Computed values

Task: estimate the DFT-PBEsol result for Ba₂C₃ (Pnnm).
Answer: compression modulus 52 GPa

Q: What does HSE06 + SOC give for electrons in perovskite CaHfS₃?
A: The absolute Seebeck coefficient S(T = 600 K) at doping level N = 1e+18 cm⁻³ is -645 μV/K, the absolute Seebeck coefficient S(T = 600 K) at doping level N = 1e+19 cm⁻³ is -449 μV/K, the absolute Seebeck coefficient S(T = 600 K) at doping level N = 1e+20 cm⁻³ is -268 μV/K and the absolute Seebeck coefficient S(T = 600 K) at doping level N = 1e+21 cm⁻³ is -101 μV/K.

Q: What does r2SCAN+rVV10 give for P42/mnm ZnF2(101) on P42/mnm TiO2(100)?
A: The work of separation W_sep is 1.82 J m⁻², the minimum distance across the interface d_min is 1.97 angstrom and the dipole potential step across the interface is -0.499 eV.

Task: estimate the DFT-r2SCAN result for AsCdK (P4/nmm).
Answer: compression modulus 30 GPa

Task: estimate the DFT-r2SCAN result for Ce₂O₆Pa (Immm).
Answer: interband imaginary permittivity ε″ at 3 eV 0.19 and interband imaginary permittivity ε″ at 5 eV 4.3

Task: estimate the DFT-r2SCAN result for Ca₄Rh (Pm-3m).
Answer: EFG Vzz (Rh) 0.00 ×10²¹ V/m²

Q: What does r2SCAN+rVV10 give for PbS₃ (P2₁/m)?
A: The electron effective mass parallel to the layers is 0.34 m_e, the n-type DOS effective mass is 0.46 m_e, the effective DOS Nc (T = 300 K) is 7.8e+18 cm^-3, the spacing of the two lowest CBs is 0.59 eV, the hole effective mass mh* is 0.31 m_e and the mh* (∥ layers) is 0.52 m_e.

Q: What does r2SCAN + SOC give for electrons in As2Se3 (P-3m1) (remark: The undoped crystal's own electrons and holes change the coefficient by 10 μV/K or more up to 10¹⁸ per cm³ at 600 K and up to 10¹⁹ at 900 K, and the second set's often at heavier doping and lower temperature too. Those values hang on the gap, and on giving electrons and holes the same relaxation time. r2SCAN usually makes a gap too narrow. HSE06 gives these bands a gap of 0.83 eV)?
A: The absolute Seebeck coefficient S(T = 600 K) at doping level N = 1e+18 cm⁻³ is -509 μV/K, the absolute Seebeck coefficient S(T = 600 K) at doping level N = 1e+19 cm⁻³ is -344 μV/K, the absolute Seebeck coefficient S(T = 600 K) at doping level N = 1e+20 cm⁻³ is -172 μV/K and the absolute Seebeck coefficient S(T = 600 K) at doping level N = 1e+21 cm⁻³ is -85 μV/K.

Measurements on SeSn (Pnma) find a bulk modulus of 31 GPa (isothermal).
Task: estimate the DFT (LDA) result for SeSn (P6₃/mmc).
Answer: compression modulus 53 GPa

Task: estimate the DFT-r2SCAN result for the (010) surface of Pd5Au4Sn (Cmmm).
Answer: electron work function 5.25 eV

Task: estimate the HSE06 + SOC result for the AlAs₁₋ₓPₓ (x = 0.625)/AlP interface (substrate: GaAs(001)).
Answer: conduction band step from AlAs₀.₃₇₅P₀.₆₂₅ to AlP -0.159 eV, valence band step from AlP to AlAs₀.₃₇₅P₀.₆₂₅ 0.149 eV, computed energy gap of AlAs₀.₃₇₅P₀.₆₂₅ 1.895 eV and computed energy gap of AlP 1.886 eV

Q: What does r2SCAN with HSE06 band edges give for substitutional Al on the Sn site in ordered BeSn₀.₅Si₀.₅As₂ (I-4)?
A: The (0/-1) level relative to the valence band maximum is 0.03 eV and the (0/-1) level's depth below the conduction band minimum is 1.28 eV.

Task: estimate the DFT-r2SCAN result for LuOs₂Si₂ (I4/mmm).
Answer: CIELAB lightness L* 67, a* (CIELAB colour) 3, colour coordinate b* 1 and C* (CIELAB color) 3

Task: estimate the r2SCAN + SOC result for holes in Ag₆ClF₃Mo₂O₇ (P3m1).
Answer: peak τ-scaled power factor σS²/τ at 300 K 12 ×10¹⁰ W/(m K² s), peak τ-scaled power factor σS²/τ at 600 K 18 ×10¹⁰ W/(m K² s) and peak τ-scaled power factor σS²/τ at 900 K 21 ×10¹⁰ W/(m K² s)

Task: estimate the r2SCAN+rVV10 result for a-Si-La-Ba-O (cation ratio Si:La:Ba = 73:15:12) (remark: a learned potential made the glass).
Answer: dens. 3.501 g cm⁻³, elastic modulus 63.697 GPa, mean cationic coordination number ⟨CN⟩ 4.841, mean nearest-neighbour bond distance 2.029 angstrom and formation energy -3.159 eV/atom

Task: estimate the DFT-HSE06 result for BaO₃Sb (R-3).
Answer: lattice parameter along the a axis 5.996 angstrom, cell parameter along the c axis 14.62 angstrom, crystallographic density Dx 6.722 g cm⁻³, ⟨dNN⟩ 2.188 angstrom, minimum first-shell distance around O 2.002 angstrom and d_max from O to its first coordination shell 2.248 angstrom

Q: What does r2SCAN+rVV10 give for Ba₈CuN₂ (C2/m)?
A: The volume magnetization μ0M is 0.013 T and the spin polarization at the Fermi level is 22 %.

Task: estimate the DFT-r2SCAN result for Rb2Li14Pb3O14 (Immm).
Answer: EFG Vzz (Rb) -3.75 ×10²¹ V/m², Rb-site field-gradient asymmetry parameter 0.53, magnitude of e²qQ/h at the Rb site 12.1 MHz and highest nuclear quadrupole resonance frequency of rubidium 6.33 MHz

Q: What does DFT-r2SCAN give for B₁₂BaSn (Fm-3m)?
A: The energy above hull (E_hull) is 103 meV per atom, the crystal binding energy relative to isolated atoms is 5.83 eV/atom, the crystallographic density Dx is 4.23 g cm⁻³ and the formation energy per atom including spin-orbit coupling is -0.146 eV/atom.

Task: estimate the r2SCAN with HSE06 band edges result for Zr on Lu's site in Lu2WO6 (P212121) (site 4a at 0.01 0.1 0.47) (remark: further charges may be stable).
Answer: number of unpaired electrons (q = +1) 0.00 and number of unpaired electrons (q = 0) 1

Q: What does DFT-PBEsol give for CuSbSn (P3m1)?
A: The minimum optical phonon frequency ω_min at the Γ point (imaginary modes negative) is 95.65 cm⁻¹.

Q: What does r2SCAN+rVV10 give for Rb₃S₆Y₂Zr (C2/m)?
A: The ρλ figure of merit along the worst transport axis is 88.4 ×10⁻¹⁶ Ω m².

Task: estimate the DFT-PBEsol result for FeMnRu₄V₂ (I4/mmm) (remark: without LO-TO splitting).
Answer: highest phonon wavenumber at q = 0 (without LO–TO splitting) 286 cm⁻¹

Q: What does r2SCAN+rVV10 give for MoSSe (P-6m2) (T = 600 K)?
A: The cutoff frequency for 50% of the phonon heat transport in 100 nm grains is 105 cm⁻¹ and the cutoff frequency for 90% of the phonon heat transport in 100 nm grains is 167 cm⁻¹.

Q: What does DFT-PBEsol give for Nb₄W (I4/m) (+0.75% biaxial strain parallel to (001))?
A: The minimum optical phonon frequency ω_min at the Γ point (imaginary modes negative) is 144.4 cm⁻¹.

Task: estimate the r2SCAN+rVV10 with HSE06 band edges result for H at an interstitial site in O₃SnTi (P2₁/m) (remark: further charges may be stable).
Answer: PL band width W(300 K) for hole capture by the 0 state 0.59 eV

Q: What does DFT-HSE06 give for holes in zircon DyO₄V?
A: The absolute Seebeck coefficient S(T = 300 K) at doping level N = 1e+18 cm⁻³ is 717 μV/K, the absolute Seebeck coefficient S(T = 300 K) at doping level N = 1e+19 cm⁻³ is 519 μV/K, the absolute Seebeck coefficient S(T = 300 K) at doping level N = 1e+20 cm⁻³ is 323 μV/K and the absolute Seebeck coefficient S(T = 300 K) at doping level N = 1e+21 cm⁻³ is 147 μV/K.

Task: estimate the r2SCAN+rVV10 result for AgCeSeTe (R-3m).
Answer: splitting between the top valence band and the next same-spin band 0.05 eV

Q: What does r2SCAN with HSE06 band edges give for substitutional Ce on the Mg site in GeMgN₂ (Cm) (2a site at x = 0.25, y = 0, z = 0.75, in equilibrium with the competing phases the host would decompose into) (remark: further charges may be stable)?
A: The formation energy ΔEf with the Fermi level at the center of the bandgap is 2.22 eV.

Task: estimate the DFT-r2SCAN result for PdSn3 (Cmce).
Answer: Pd 4d PDOS at EF (states/eV/Pd atom) 0.21, Sn 5s PDOS at EF (states/eV/Sn atom) 0.10 and Sn 5p PDOS at EF (states/eV/Sn atom) 0.31

Task: estimate the r2SCAN+rVV10 result for CsRb2PbBr5 (Immm).
Answer: a-axis hole effective mass 0.21 m_e and hole effective mass along the b axis 1.9 m_e

Task: estimate the RPBE result for the L21 InMnNi₂ (110) surface.
Answer: RPBE-calculated nitrogen adsorption energy ΔE_N* -0.30 eV, RPBE-calculated oxygen adsorption energy ΔE_O* -0.05 eV and ΔE_N* − ΔE_O* (RPBE) -0.26 eV